Computed values

Crystal	Symmetry	Functional	Bulk modulus [GPa]	observed
V2(CN2)N2	C2/m	DFT (r2SCAN)	91	-
ordered BeAs<sub>0.5</sub>P<sub>1.5</sub>	Imm2, orthorhombic	DFT (r2SCAN)	92	-
ScHf<sub>3</sub>Pt<sub>4</sub>	Pm, monoclinic	DFT (r2SCAN)	172	-
Na<sub>6</sub>ZnF<sub>8</sub>	Fm-3m, cubic	DFT (r2SCAN)	48	-
Mo2BC	Cmcm	PBE0	358	-
EuPdSb	Pnma, orthorhombic	DFT (r2SCAN)	76	-
BaNiC<sub>2</sub>	Amm2, orthorhombic	DFT (r2SCAN)	95	-
Mn<sub>2</sub>GeTe<sub>4</sub>	I-42m, tetragonal	DFT (PBEsol)	25	-
La<sub>6</sub>AgAl	I4/mmm, tetragonal	DFT (r2SCAN)	38	-
FeC6O4Cl2·3H2O	C2/c	r2SCAN+U+rVV10	26	-
Ba<sub>7</sub>In<sub>3</sub>O<sub>2</sub>	Cmmm, orthorhombic	DFT (r2SCAN)	33	-
Hf2C	P-3m1	DFT (r2SCAN)	148	-
CuH (cuprous hydride)	P6<sub>3</sub>mc, hexagonal	SCAN	121	bulk modulus 72.5 GPa (298 K, DAC XRD compression)
TaNb<sub>12</sub>Al<sub>3</sub>	Pmmm, orthorhombic	DFT (r2SCAN)	170	-
SrCu3Sn4O12	Im-3	DFT (r2SCAN)	199	-
La3FeSiS7	P63	DFT (r2SCAN)	66	-
SrGa<sub>3</sub>Ge	I4mm, tetragonal	DFT (r2SCAN)	57	-
LaAsS	Pnma, orthorhombic	DFT (r2SCAN)	76	-
Ca<sub>3</sub>Au<sub>2</sub>Bi<sub>2</sub>	Cmmm, orthorhombic	DFT (PBEsol)	50	-
YPd<sub>3</sub>Sn<sub>2</sub>	P6<sub>3</sub>/mmc, hexagonal	DFT (r2SCAN)	118	-
MgMnPd<sub>6</sub>	I4mm, tetragonal	DFT (r2SCAN)	151	-
wolframite-type ferrous tungstate	-	DFT (r2SCAN)	162	bulk modulus 136 GPa (powder, high-pressure XRD to 20 GPa)
PdIrF6	R-3	DFT (r2SCAN)	39	-
SrCuGe	P6<sub>3</sub>/mmc, hexagonal	DFT (PBEsol)	59	-